DFT results

Task: estimate the HSEsol result for SrO (strontium monoxide) in P63/mmc, #194.
Answer: calculated band gap 4.36 eV
Experimentally, SrO (Fm-3m) has a band gap of 5.7 eV.

Q: What does HSE06 with spin-orbit coupling give for K2Sn2S5 in C2/c (on the r2SCAN+rVV10 structure)?
A: The calculated band gap is 2.40 eV.
When it is measured, the band gap is 2.36 eV (monoclinic).